Pd9AgBi2 (P4/mmm) | DFT-r2SCAN | reflectance (λ = 450 nm): 62 % | reflectance (λ = 550 nm): 67 % | reflectance (λ = 633 nm): 66 % | reflectance (λ = 650 nm): 66 %
AlZn5 (P4/mmm) | DFT-r2SCAN | volume: 14.6 A^3/atom
Sr7Pt3 (P63mc) | DFT-r2SCAN | volume: 35.0 A^3/atom; vs measured: Sr7Pt3 (Pnma): volume 34.24 Å³/atom (diffraction)
CaLu2O4 (Fd-3m), electrons | r²SCAN + spin-orbit coupling | S at carrier concentration 1e+18 cm⁻³ and T = 900 K: -528 uV/K | S at carrier concentration 1e+19 cm⁻³ and T = 900 K: -332 uV/K | S at carrier concentration 1e+20 cm⁻³ and T = 900 K: -156 uV/K